First-principles data

* triclinic IrNiSr₂O₆ (space group P1): r2SCAN+U bulk modulus B 151 GPa
* Sc3SbTe3 (space group I4132): r²SCAN bulk modulus B 46 GPa
* Hf2PtCu3 (space group P4mm): r²SCAN bulk modulus B 162 GPa
* tetragonal Co₃Ru₃MoTa (space group P4mm): SevenNet-0 (machine-learned potential) bulk modulus B 244 GPa
* CaMgSe2 (space group P4/mmm): r²SCAN bulk modulus B 58 GPa
* orthorhombic AlLaBaO₄ (space group P2₁2₁2₁): r2SCAN+rVV10 bulk modulus B 118 GPa
* monoclinic KVS₂O₈ (space group C2/m): r2SCAN+U bulk modulus B 39 GPa
* monoclinic MnF₃ (space group C2/c): r2SCAN+U bulk modulus B 26 GPa
* hexagonal WNbCSn (space group P6̄m2): GGA-PBEsol bulk modulus B 192 GPa
* Ca2Co3As4 (space group P-4m2): r2SCAN+rVV10 bulk modulus B 94 GPa
* zircon-type VGdO₄, structure relaxed at the r²SCAN level: RPA bulk modulus B 135 GPa; vs observed: bulk modulus = 114.6 GPa (powder, ultrasonic measurements)
* monoclinic Y₆Ge₃AsS₂ (space group C2/m): r²SCAN bulk modulus B 76 GPa
* ZnHfN2 (space group I-42d): GGA-PBEsol bulk modulus B 156 GPa
* tetragonal Ni₃CoCa₂Ge₄ (space group P4̄m2): r²SCAN bulk modulus B 104 GPa
* cubic In₂CaO₄ (space group Fd3̄m): r²SCAN bulk modulus B 136 GPa
* orthorhombic Pt₂OsTh₃ (space group Pnma): r²SCAN bulk modulus B 119 GPa